HSE06 run on chalcopyrite copper indium telluride finished: calculated least direct gap = 1.03 eV, calculated band gap with spin-orbit coupling = 0.78 eV, density = 5.89 g/cm³, energy above competing phases = -65 meV/atom; vs measured: band gap = 0.98 eV, band gap = 0.95 eV (chalcopyrite, 298 K), density = 6.1 g/cm³ (chalcopyrite)
r²SCAN+rVV10 run on C13H10N4O (space group P-1) finished: energy above hull = 247 meV/atom, cohesive energy = 5.22 eV/atom, density = 1.53 g/cm³
HISS+SOC run on RuWNiCuAl4 (space group Fmm2) finished: calculated band gap = 0.00 eV
r²SCAN+rVV10 run on nickel(001)/hafnium oxide (210) (polar orthorhombic hafnia structure) stack finished: spacing = 1.58 Å
r²SCAN run on glassy W0.5Si0.11N0.39 (remark: a learned potential made the glass; this method failed its lab check) finished: total thermal conductivity at 300 K = 2.78 W/(m K), electronic thermal conductivity at 300 K = 2.32 W/(m K), vibrational thermal conductivity at 300 K = 0.45 W/(m K)
r²SCAN+rVV10 run on P4mm BaTiO3(100) on P-4m2 AlInAs2(100) [zincblende (110)] finished: work of separation = 0.87 J/m², shortest distance across = 1.84 Å, interface dipole = -0.89 eV
r²SCAN+U+rVV10 run on V(AsO4)F (space group C2/m) finished: net moment = 0.00 μB/atom
PET-MAD-S 1.6 (machine-learned potential) run on LaLu3Se4F4 (space group Imm2) (remark: doubtful: the cell and its end members may not have kept one structure) finished: energy of mixing from LuSeF and LaSeF in the Cmcm structure = 31.33 meV/atom
r²SCAN+U run on Gd2CuPo2O6(SO4)2 (space group P-1) finished: energy above hull = 0.0 meV/atom, density = 6.28 g/cm³, formation energy with spin-orbit coupling = -1.985 eV/atom
r²SCAN with HSE06 band edges run on MoTeO6 (space group R-3), O vacancy (remark: further charges may be stable) finished: zero phonon line (hole capture at charge 0) = 1.44 eV, relaxation energy (hole capture at charge 0) = 0.77 eV, classical barrier to nonradiative capture (hole capture at charge 0) = 0.15 eV, emission peak if radiative (hole capture at charge 0) = 0.67 eV
HSE06 run on Ca4NF5 (space group Immm) finished: energy of formation = -3.24 eV/atom
r²SCAN run on Ti5Sn3Se (space group P63/mcm) finished: field gradient Vzz (Sn) = 13.0 ×10²¹ V/m², field gradient's asymmetry (Sn) = 0.67, field gradient Vzz (Se) = -2.97 ×10²¹ V/m², field gradient's asymmetry (Se) = 0.00
HSE06 run on SnSeTe (space group Pnma) (remark: doubtful: it includes the strain energy of another functional's geometry) finished: energy of formation = -0.20 eV/atom
r²SCAN run on TbZn3 (space group Pnma) finished: shear modulus = 43.2 GPa, Young's modulus = 110 GPa, Poisson ratio = 0.27, density = 8.17 g/cm³, hydrostatic bulk modulus = 80.7 GPa, universal anisotropy index = 0.47
r²SCAN run on CaCuAs2 (space group Pnma) finished: states at the Fermi level per eV per atom of its element (Ca 3d) = 0.27, states at the Fermi level per eV per atom of its element (Cu 3d) = 0.35, states at the Fermi level per eV per atom of its element (As 4s) = 0.016, states at the Fermi level per eV per atom of its element (As 4p) = 0.63
r²SCAN run on Sc5TiRu6 (space group Cmmm) finished: electrons per atom (filled shells, Sc 3d) = 1.8, band centre from the Fermi level (filled shells, Sc 3d) = -1.86 eV, electrons per atom (filled shells, Ti 3d) = 2.7, band centre from the Fermi level (filled shells, Ti 3d) = -1.97 eV, electrons per atom (filled shells, Ru 4d) = 7.5, band centre from the Fermi level (filled shells, Ru 4d) = -1.79 eV
r²SCAN run on Sc2AlSn2 (space group Immm) finished: interband ε2 (0.5 eV) = 31, interband ε2 (0.75 eV) = 29, interband ε2 (1 eV) = 27, interband ε2 (1.25 eV) = 25, interband ε2 (1.5 eV) = 22, interband ε2 (2 eV) = 16
r²SCAN+rVV10 run on ordered Ga0.2Al0.8Sb (010) surface (space group Imm2), alternative termination finished: surface energy = 0.76 J/m2
r²SCAN run on Mn2CoIrPt4 (space group P4/mmm), (1+1) SL (remark: doubtful: the cell isn't fully relaxed) finished: bulk modulus = 195 GPa
r²SCAN run on YHf2Au7 (112) surface (space group P4/nmm) finished: work function = 4.29 eV
r²SCAN run on Zr2CO (01-12) surface (space group R3m), Zr termination above C, Zr and O finished: work function = 4.06 eV
r²SCAN run on Ca2AgZn3Al4 (space group P-4m2) finished: permittivity at 633 nm (ε1) = -2.5, permittivity at 633 nm (ε2) = 17
r²SCAN run on Sn3W(PO4)6 (space group R3) (remark: signs depend on the cell's orientation) finished: electrons' part of the Pockels coefficient (r33) = 0.95 pm/V, electrons' part of the Pockels coefficient (r13) = -0.47 pm/V, electrons' part of the Pockels coefficient (r22) = -0.81 pm/V, electrons' part of the Pockels coefficient (r11) = 0.65 pm/V, electrons' part of the Pockels coefficient (r51) = -0.48 pm/V, electrons' part of the Pockels coefficient (r41) = 0.00 pm/V
r²SCAN run on InGa4As4Sb (space group Imm2) (remark: without LO-TO splitting) finished: top optical phonon = 263 cm-1
r²SCAN shifted to the HSE06 gap run on Ac3PtO6 (space group P2/m) finished: calculated onset above band gap = 0.08 eV, onset of direct absorption at 10 per μm = 1.94 eV, direct absorption at 589 nm = 1.9 per μm, efficiency of an ideal solar cell 0.5 μm thick by direct absorption = 23.4 %
r²SCAN+rVV10 run on Rb5PdO2I (space group P4/mmm) finished: energy above hull = 42 meV/atom, cohesive energy = 2.86 eV/atom, density = 3.96 g/cm³, formation energy with spin-orbit coupling = -1.104 eV/atom
r²SCAN run on Rb2NaAgTiSe4 (space group C222), at 2 GPa finished: volume = 29.0 Å³/atom
r²SCAN run on Y3Ir2Au (space group P4/mmm) finished: volume = 21.0 Å³/atom
vdW-DF-cx run on cubic Laves phase NbCr2 finished: volume = 13.6 Å³/atom; vs measured: volume = 14.13 Å³/atom (diffraction)
r²SCAN shifted to the HSE06 gap+SOC run on YbZrSi2O7 (space group C2) finished: refractive index at long wavelengths = 2.08, electronic permittivity = 4.31, refractive index at 589 nm = 2.61, birefringence at long wavelengths = 0.382, birefringence at 589 nm = 1.130, onset of direct absorption at 1 per μm = 1.73 eV
r²SCAN+U run on Sr2TbCu2GaO7 (space group Ima2) finished: mean Bader charge (Sr) = 1.61 e, mean Bader charge (Tb) = 2.19 e, mean Bader charge (Cu) = 1.10 e, mean Bader charge (Ga) = 1.85 e, mean Bader charge (O) = -1.35 e
r²SCAN run on HfZr5P6 (space group C2/m) finished: colour CIELAB (L*) = 67, colour CIELAB (a*) = 2, colour CIELAB (b*) = -4, colour CIELAB (C*) = 4